Simulation summary

r²SCAN gives Cs4BaSr3Sb3AsO12 (space group P3) a volume of 22.3 Å³ per atom.

r²SCAN predicts that Ti₃Se₅ (space group #2) has a volume of 21.2 Å³ per atom.

r²SCAN predicts that LuZnPO (space group #166) (-0.8% uniaxial strain along [1-100]) has a volume of 15.7 Å³ per atom.

r²SCAN predicts that potassium uranate (space group #55) has a volume of 17.4 Å³ per atom. In experiments on K2UO4 (I4/mmm), the volume is 17.62 Å³/atom (diffraction).

r2SCAN+rVV10 predicts that HgNiSe₂ (space group #164) has a volume of 21.2 Å³ per atom.

r²SCAN predicts that Ti₂MoCr (space group #51) has a volume of 15.5 Å³ per atom.

HSE06+D3 gives Tl₂BaTe₂ (space group #166) a volume of 36.5 Å³ per atom.

HSE06 predicts that Ti2ZrVGe2 (space group P-4m2) (-1% biaxial strain in the (001) plane) has a volume of 16.5 Å³ per atom.